DFT results

Be3Mn4Si3O12S (P-43n); optB86b-vdW; isotropic shear modulus: 41.9 GPa; isotropic Young's modulus: 112 GPa; isotropic Poisson's ratio: 0.339; elastic constant C11: 158 GPa; elastic constant C12: 95.0 GPa; elastic constant C13: 95.0 GPa
A15 trimolybdenum silicide (Pm-3n); revTPSS; isotropic shear modulus: 144 GPa; isotropic Young's modulus: 367 GPa; isotropic Poisson's ratio: 0.273; elastic constant C11: 514 GPa; elastic constant C12: 148 GPa; elastic constant C13: 148 GPa [experiment: Young's modulus 295 GPa (A15), C11 505 GPa (single crystal, nanoindentation)]
monoclinic potassium lead chloride (P21/c); optB88-vdW (remark: it relaxed far from the starting structure); isotropic shear modulus: 12.4 GPa; isotropic Young's modulus: 32.4 GPa; isotropic Poisson's ratio: 0.304; elastic constant C11: 46.1 GPa; elastic constant C12: 22.2 GPa; elastic constant C13: 22.7 GPa [experiment: shear modulus 11.1 GPa (G55, approximate), Young's modulus 27 GPa (single crystal, E3, along axis 3, approximate)]
zircon-type dysprosium orthovanadate; r2SCAN+D4; isotropic shear modulus: 55.0 GPa; isotropic Young's modulus: 147 GPa; isotropic Poisson's ratio: 0.335; elastic constant C11: 272 GPa; elastic constant C12: 52.2 GPa; elastic constant C13: 91.9 GPa [experiment: C11 242 GPa, C12 50 GPa (tetragonal I4_1/amd, 298 K, Brillouin scattering)]
rhombohedral BiFeO3 (R3c); r2SCANh; isotropic shear modulus: 39.0 GPa; isotropic Young's modulus: 104 GPa; isotropic Poisson's ratio: 0.338; elastic constant C11: 228 GPa; elastic constant C12: 116 GPa; elastic constant C13: 41.6 GPa [experiment: C11 215 GPa (by acoustic pump-probe spectroscopy, on a single crystal)]
rock-salt calcium monoselenide (Fm-3m); optB88-vdW; isotropic shear modulus: 35.2 GPa; isotropic Young's modulus: 86.1 GPa; isotropic Poisson's ratio: 0.222; elastic constant C11: 118 GPa; elastic constant C12: 18.7 GPa; elastic constant C13: 18.7 GPa
chalcopyrite ZnGeP2 (I-42d); revPBE+D3; isotropic shear modulus: 51.0 GPa; isotropic Young's modulus: 128 GPa; isotropic Poisson's ratio: 0.252; elastic constant C11: 131 GPa; elastic constant C12: 62.2 GPa; elastic constant C13: 63.7 GPa
alpha-Mg3Bi2 (P-3m1); vdW-DF3-opt2; isotropic shear modulus: 16.0 GPa; isotropic Young's modulus: 42.0 GPa; isotropic Poisson's ratio: 0.315; elastic constant C11: 62.8 GPa; elastic constant C12: 32.6 GPa; elastic constant C13: 19.5 GPa [experiment: shear modulus 13.4 GPa (resonant ultrasound spectroscopy), Young's modulus 36 GPa (by resonant ultrasound spectroscopy)]
AlB2-type tantalum diboride (P6/mmm); rev-vdW-DF2; isotropic shear modulus: 197 GPa; isotropic Young's modulus: 487 GPa; isotropic Poisson's ratio: 0.237; elastic constant C11: 600 GPa; elastic constant C12: 142 GPa; elastic constant C13: 215 GPa [experiment: shear modulus 228 GPa (powder), Young's modulus 551 GPa]
zinc-blende mercury(II) selenide (F-43m); RPBE; isotropic shear modulus: 13.7 GPa; isotropic Young's modulus: 36.6 GPa; isotropic Poisson's ratio: 0.330; elastic constant C11: 45.9 GPa; elastic constant C12: 30.9 GPa; elastic constant C13: 30.9 GPa [experiment: shear modulus 14.8 GPa (isotropic average of measured elastic constants), Poisson's ratio 0.361 (isotropic average of measured elastic constants), C11 59.5 GPa (300 K, 10 MHz ultrasonic pulse-echo), C12 46.4 GPa (ultrasonic)]